Simulation summary

| crystal | symmetry | system | theory | remark | result | expt. |
|---|---|---|---|---|---|---|
| WPt$_{12}$In$_{3}$ | P4/mmm | - | r2SCAN | - | bulk modulus 230 GPa | - |
| CaZrIr$_{4}$Si$_{4}$ | P4/mmm | - | r2SCAN | - | density of states at the Fermi energy 0.21 per eV per atom | - |
| ziesite (Cu$_{2}$V$_{2}$O$_{7}$) | - | - | r2SCAN | - | K$_{0}$ 80 GPa | bulk modulus 53.9 GPa (single crystal, single-crystal X-ray diffraction in helium) |
| Pb4SSe3 | C2/m | - | PET-MAD-S 1.6 (machine-learned potential) | - | average volume per atom 28.8 Å³/atom | - |
| Cs$_{3}$Zr$_{2}$I$_{9}$ | P6$_{3}$/mmc | - | r²SCAN+rVV10 | - | E$_{hull}$ 0.0 meV per atom; cohesive energy (E$_{coh}$) 3.39 eV/atom; mass density 4.84 g/cc; ΔH$_{f}$ (incl. SOC) -1.418 eV/atom | - |
| Ag$_{2}$Al$_{2}$Se$_{3}$S | C2 | - | r2SCAN | - | band center ε_3p − E$_{VBM}$ of occupied S states -3.26 eV | - |
| ZrMo$_{2}$O$_{8}$ | C2/m | $\mathrm{Nb_{Zr}}$ | HSE06 | - | no-phonon line energy for hole trapping by the defect in charge state 0 3.74 eV; Franck-Condon shift d$_{FC}$ for capture of a hole by a center of charge 0 0.53 eV; mean energy of the phonons coupled to hole capture by a centre of charge 0 112 meV; lower bound on the Huang–Rhys factor S for hole capture in charge state 0 4.7; classical activation barrier to radiationless hole capture at a centre of charge 0 4.88 eV; peak emission energy E$_{em}$ for hole capture at charge 0 (if radiative) 3.21 eV | - |
| ErAl$_{3}$Ge$_{3}$ | R-3 | - | r2SCAN | - | E$_{form}$ -0.34 eV/atom | - |
| HfNb$_{2}$Zn | P4/mmm | - | r2SCAN | - | worst-axis resistivity scaling figure of merit ρ$_{0}$ × λ 12.4 ×10⁻¹⁶ Ω m² | - |
| BaMg$_{3}$Sn$_{2}$ | C2/m | - | r2SCAN | - | real part ε$_{1}$ of the complex permittivity for 633 nm light 9.2; imaginary part of the dielectric function at 633 nm 26 | - |
| BaMg$_{6}$Bi$_{4}$ | I4/mmm | - | r²SCAN+rVV10 | - | reflectance at 450 nm 42 %; reflectance at 550 nm 45 %; reflectance at 633 nm 50 %; reflectance at 650 nm 50 % | - |
| amorphous Sn72Si28 oxide | - | - | r²SCAN+rVV10 | a learned potential made the glass | ρ 5.17 g/cc | - |
| La$_{6}$CoRu | R-3 | - | r2SCAN | - | magnetic moment per atom 0.00 μB/atom | - |
| monoclinic HfO$_{2}$ | P2$_{1}$/c | $\mathrm{Sn_{Hf}}$–$\mathrm{Y_{Hf}}$ pair | r2SCAN | - | metastable (-1/-2) defect level above the top of the valence band 4.26 eV; metastable (-2/-3) defect level above the top of the valence band 3.79 eV | - |
| MgCdZn$_{2}$O$_{4}$ | I-42m | - | PET-MAD-S 1.6+D3(BJ) (machine-learned potential) | - | stiffness matrix element C44 55.13 GPa; Voigt-Reuss-Hill Poisson ratio ν$_{VRH}$ 0.385; longitudinal wave speed c$_{L}$ in a polycrystal 5.674 km/s; isotropic aggregate V$_{S}$ 2.457 km/s; Debye temperature from elastic wave velocities 354.9 K | - |
| Zr$_{6}$RhIn | R-3 | - | r2SCAN | - | reflectance at 450 nm 53 %; reflectance at 550 nm 59 %; reflectance at 633 nm 63 %; reflectance at 650 nm 63 % | - |
| IrCo | - | (010)-oriented slab, about 8 Å thick ({0001} on the underlying hexagonal axes) | BEEF-vdW | - | calculated energy band gap 0.00 eV | - |
| La$_{2}$Pd$_{4}$ZnAs$_{3}$ | P-4m2 | - | r2SCAN | - | ħω_p (intraband, unscreened) 3.69 eV; minimum unscreened plasma energy over polarizations 2.80 eV; lowest-energy plasmon 13.11 eV; total solar absorptance of an opaque surface 48 %; luminous transmittance of a 10 nm thick film 36 %; hyperbolic window width 0.00 eV | - |
| Au$_{2}$Be | I4/mmm | - | r2SCAN | - | Au-5d N(E$_{F}$) per eV per Au atom 0.090 | - |
| ScPdZn | P-62m | - | r2SCAN | - | unsigned quadrupole coupling constant (QCC) of Zn 5.03 MHz; highest-frequency Zn NQR line 1.50 MHz | - |
| alpha-Mg$_{2}$C$_{3}$ | - | - | r²SCAN shifted to the HSE06 gap | - | zero-frequency electronic refractive index 2.35; electronic dielectric constant 5.51; n at 589 nm 2.50; double refraction at long wavelengths 0.880; optical birefringence at 589 nm 1.085; direct absorption edge (α = 1 μm⁻¹) 3.57 eV | - |
| LaCoInGaBi | Pmmm | 1 + 1 superlattice | LDA | - | E$_{form}$ -0.46 eV/atom | - |
| monoclinic CoC$_{2}$O$_{4}$·2H$_{2}$O | - | - | r²SCAN+U+rVV10 | - | modulus of rigidity (G) 17.5 GPa; Young's modulus 45.0 GPa; Poisson coefficient 0.29; mass density 2.61 g/cc; bulk modulus 21.3 GPa; A$_{U}$ 5.5 | - |
| C$_{22}$H$_{18}$Br$_{4}$O$_{4}$ | C2/m | - | r²SCAN+rVV10 shifted to the HSE06 gap | - | calculated E$_{onset}$ − E$_{g}$ 0.00 eV; direct absorption edge (α = 10 μm⁻¹) 0.73 eV | - |
| Mn2FeRe2F15 | R3c | - | r²SCAN+U | - | E$_{form}$ -2.59 eV/atom | - |
| CaLaPt$_{2}$Zn$_{4}$ | Amm2 | - | r2SCAN | - | ε$_{2}$^inter(0.5 eV) 76; ε$_{2}$^inter(0.75 eV) 46; ε$_{2}$^inter(1 eV) 35; ε$_{2}$^inter(1.25 eV) 28; ε$_{2}$^inter(1.5 eV) 24; ε$_{2}$^inter(2 eV) 18 | - |
| ScRuCuAl | Pmmm | - | r2SCAN | - | mean Bader charge on scandium atoms 1.50 e; mean Bader charge on ruthenium atoms -1.84 e; mean Bader charge on copper atoms -0.99 e; mean Bader charge on aluminum atoms 1.33 e | - |
| Nb2Ni3Co | R-3m | - | r2SCAN | - | mass density 9.224 g/cc; average nearest-neighbor distance ⟨d$_{NN}$⟩ 2.505 Å; unit-cell edge length a 4.732 Å; lattice constant c 11.72 Å; mean bond length between the Ni site and its 6 nearest neighbours 2.372 Å | - |
| KGa2PaBr8 | P2/m | - | r²SCAN+rVV10 | - | average volume per atom 36.8 Å³/atom | - |
| KMgCuS$_{2}$ | P2/c | +1.5% shear strain between [001] and [010] | SevenNet-0 (machine-learned potential) | - | strain energy per atom 0.124 meV per atom; τ$_{shear}$ 0.102 GPa | - |
| Al2AmS4 | Cccm | - | r2SCAN | - | V$_{zz}$ at the Al nucleus -1.30 ×10²¹ V/m²; η of the EFG at Al 0.26; unsigned quadrupole coupling constant (QCC) of Al 4.61 MHz; highest-frequency Al NQR line 1.37 MHz | - |
| Sr$_{4}$Mg$_{3}$In | P4/mmm | - | r2SCAN | - | Sr-4d N(E$_{F}$) per eV per Sr atom 0.89; In-5s N(E$_{F}$) per eV per In atom 0.041; In-5p N(E$_{F}$) per eV per In atom 0.73 | - |